Calculated properties

With DFT-r2SCAN, we obtain for triclinic BaCuHg2F8 in P-1 an energy above hull of 60 meV/atom, a cohesive energy of 3.42 eV/atom, a density of 6.81 g/cm³ and a formation energy with spin-orbit coupling of -2.256 eV/atom.

Calculations on trigonal CdCo2F6 in P-31m with r2SCAN+U shifted to the HSE06 gap yield a refractive index at long wavelengths of 1.55, an electronic permittivity of 2.40, a refractive index at 589 nm of 1.56, a birefringence at long wavelengths of 0.030, a birefringence at 589 nm of 0.032 and a Abbe number of 59.

Calculations on trigonal K3PaNb2O9 in P-3m1 with DFT-r2SCAN yield a volume of 13.9 Å³ per atom.

Calculations on monoclinic C12H8N4Nd2O14 in C2/c with r2SCAN+rVV10 shifted to the HSE06 gap yield a refractive index at long wavelengths of 1.70, an electronic permittivity of 2.89, a refractive index at 589 nm of 1.74, a birefringence at long wavelengths of 0.218, a birefringence at 589 nm of 0.241 and a Abbe number of 28.

Calculations on orthorhombic Sc3Hf2Sb3 in Cmcm with DFT-r2SCAN yield a bulk modulus of 78 GPa.

With DFT-HSE06, we obtain for substitutional Mo on the Ga site in Ga40O60 glass (avg. over sites) (remark: this method missed its lab check; a learned potential made the glass; only 1 of 6 sites gave a value) a vertical level above valence band (charge +1 to 0) of 4.54 eV and a vertical level below conduction band (charge +1 to 0) of -0.68 eV.

With DFT-r2SCAN, we obtain for the WZn–a-HfO2 interface (remark: a learned potential made the glass) a work function of the parted electrode of 4.08 eV and a unrelaxed work of separation of 1.28 J/m².

Calculations on orthorhombic Ti4AlN2 in Cmcm with DFT-r2SCAN yield a resistivity times mean free path along worst axis of 44.1 ×10⁻¹⁶ Ω m².

Calculations on monoclinic Sc2AlGaN4 in C2/m (-1.2% equibiaxial strain in (001)) with r2SCAN+D3(BJ)-ATM+SOC yield a theoretical smallest direct gap of 2.095 eV.

With HSE06+D3, we obtain for CaMgAsCl in R-3m (at 6 GPa) (remark: without LO-TO splitting) a highest zone-center phonon of 328 cm⁻¹.

Calculations on CdI2-type TiTe2 (uniaxial strain ∥ [1-100]: +1%) with rVV10 yield a lowest optical phonon at the zone centre (negative if imaginary) of 95.04 cm⁻¹.

Calculations on the complex formed by substitutional La on the Hf site and substitutional Y on the Hf site in orthorhombic HfO2 in Pca2_1 with DFT-r2SCAN (remark: the host may rearrange around La_Hf–Y_Hf(+1); the host may rearrange around La_Hf(+1)) yield a binding energy (positive if they attract) (La_Hf(+1) + Y_Hf(0) → La_Hf–Y_Hf(+1)) of 0.21 eV.

With DFT-r2SCAN, we obtain for monoclinic Ag4ZnIn2 in C2/m an interband ε2 (0.5 eV) of 88, an interband ε2 (0.75 eV) of 63, an interband ε2 (1 eV) of 49, an interband ε2 (1.25 eV) of 35, an interband ε2 (1.5 eV) of 28 and an interband ε2 (2 eV) of 18.

With r2SCAN+U, we obtain for the (101) surface of Cd2MnO4 in Pbam a surface energy of 1.06 J/m².

Calculations on defect stannite ZnGa2Se4 with DFT-r2SCAN yield a static dielectric constant of 10.0.

With PET-OMAD-S (machine-learned potential), we obtain for cubic Bi2Pd in Fm-3m a volume of 25.8 Å³ per atom. In the lab, Bi2Pd (I4/mmm) shows a volume of 24.46 Å³/atom (diffraction).

Calculations on ThRhAs in F-43m with MACE-MPA-0 (machine-learned potential) yield a longitudinal speed of sound in a polycrystal of 4.275 km/s, a transverse speed of sound in a polycrystal of 1.905 km/s and an elastic Debye temperature of 227.4 K.

With r2SCAN+rVV10, we obtain for a cubic ThN (111)/rhombohedral Sr2NBr (0001) stack, coincidence cell 3 a shortest distance across of 2.98 Å and an interface dipole of -0.0772 eV.

Calculations on monoclinic Ag2AlGaO4 in C2/m with r2SCAN0 yield a theoretical band gap of 3.52 eV.

Calculations on cubic Ag3Ga in Pm-3m (-0.8% equibiaxial strain in (111)) with DFT-PBEsol yield a lowest optical phonon at the zone centre (negative if imaginary) of 90.50 cm⁻¹.

With DFT-r2SCAN, we obtain for double perovskite Ca3WO6 (at T = 300 K) a lattice thermal conductivity (a) of 2.5 W/(m K), a lattice thermal conductivity (b) of 2.6 W/(m K) and a lattice thermal conductivity (c) of 2.5 W/(m K).

Calculations on rhombohedral Mg4HgSe5 in R3m with r2SCAN with spin-orbit coupling yield a band gap with spin-orbit coupling in r2SCAN of 1.18 eV.

With DFT-r2SCAN, we obtain for Y2IrAu3Al4 in P-4m2 a states at the Fermi level of 0.48 per eV per atom.

Calculations on Na2NiFeF7 in Imma with r2SCAN+U (remark: has imaginary modes; without LO-TO splitting) yield a highest zone-center phonon of 582 cm⁻¹.